Computed values

At the r2SCAN level, TiNi2Ir (No. 123) shows a reflectance (450 nm) of 68 %, a reflectance (550 nm) of 68 %, a reflectance (633 nm) of 67 % and a reflectance (650 nm) of 66 %.
At the HSEsol level, Rb2ZrF6 (P-3m1) shows a volume of 17 Å³ per atom. Experiment gives it a volume of 17.60 Å³/atom (diffraction).
At the LDA level, La3Pt2Si4 (No. 12) (remark: doubtful: it includes the strain energy of another functional's geometry) shows a formation energy of -1.0 eV per atom.
At the PBEsol level, Sc8AsP3S4 (No. 166) shows a density of states within about 0.4 eV of the Fermi level of 0.359 states/eV per atom, a shear modulus (Hill average) of 68.61 GPa, a Young's modulus (Hill average) of 168.4 GPa, an elastic constant C11 of 190.4 GPa, an elastic constant C12 of 51.88 GPa and an elastic constant C13 of 68.78 GPa.
At the HSE06 with spin–orbit coupling level, the In0.5625Al0.4375As0.1875P0.8125/Ga0.5In0.5As heterojunction, pseudomorphic on InP(001) shows an electron barrier from the first layer into the second of -0.761 eV, a hole barrier from the first layer into the second of -0.455 eV, a theoretical first layer's gap of 1.868 eV and a theoretical second layer's gap of 0.652 eV.
According to PBEsol, Ba3Ga2Ge2 (No. 71) has a formation energy of -0.6 eV per atom.
According to r2SCAN, Ca2MgPtO6 (P21/c) (at 300 K) has a frequency below which heat is carried in 100 nm grains (50%) of 79 cm-1 and a frequency below which heat is carried in 100 nm grains (90%) of 190 cm-1.
At the HSE06 level, K3CrRh2Se6 (No. 12) shows a theoretical band gap of 1.9 eV.